Simulation summary

* pyrochlore Sc2Si2O7, neutral V_Sc, scandium-rich environment: r²SCAN unrelaxed formation energy 14.31 eV, change of net moment 3 μB
* In2Ti5Sb (Fmmm, no. 69): r²SCAN+rVV10 density 6.51 g/cm³, energy above competing phases 18 meV/atom, cohesive energy 4.44 eV/atom, states at Fermi level 0.51 per eV per atom
* TbLiP4O12 (C2/c, no. 15): r²SCAN volume 12.3 Å³ per atom; vs expt.: volume 12.45 Å³/atom (293 K, diffraction)
* RuAsP (P2/m), neutral Ru-on-As antisite, 24-atom cell: r²SCAN net spin moment of the cell 1.056 μB, largest spin moment on one atom 0.802 μB
* Zn2Pd9Mn (P4/mmm, no. 123): r²SCAN calculated band gap 0.00 eV
* Sb2O3 (Pnma, no. 62), Ni_i: r²SCAN+rVV10, against HSE06's band edges defect's donor level, below the conduction-band bottom 1.33 eV, defect's acceptor level, above the valence-band top 3.03 eV, defect's deepest level, from the nearer band edge 1.80 eV
* Ga6Ir4La (P-6m2, no. 187): r²SCAN unscreened plasma energy of free electrons 4.23 eV, least unscreened plasma energy over polarisations 3.10 eV, lowest plasmon 15.83 eV, plasmonic quality −ε1/ε2 at 633 nm 0.20, sunlight absorbed by an opaque piece 37 %, daylight through a 10 nm film 24 %
* In5GaN3As3 (P3m1), at 20 GPa: LDA calculated band gap 0.00 eV